Compound  Symmetry  System  measured  Method  Mean atomic volume [Å^3/atom]
CoPt3  Pm-3m  -  volume 14.06 Å³/atom (diffraction)  MEAM (force field)  14.3
Ru4Cu3Al3  Cm  -0.8% biaxial strain in the (001) plane  -  PET-OMat-S (machine-learned potential)  13.2
SnCu3  P6_3/mmc  -  SnCu3 (Cmcm): volume 14.28 Å³/atom (293 K, diffraction)  PET-OMAD-S (machine-learned potential)  13.8
GaBiCaO4  Cmcm  -  -  r2SCAN  14.7
TiGaCuTe3  P2_1/m  -  -  r²SCAN+rVV10  24.6
lithium thioindate (LiInS2)  P-4m2  -  LiInS2 (Pna21): volume 22.43 Å³/atom (diffraction)  r2SCAN  22.6
VAl3C2P2  P-3m1  -  -  HSEsol  11.6
Hg2Ba4AsP3  P1  Cm atomic arrangement with 44% mixed pairs  -  MACE-MPA-0 (machine-learned potential)  31.8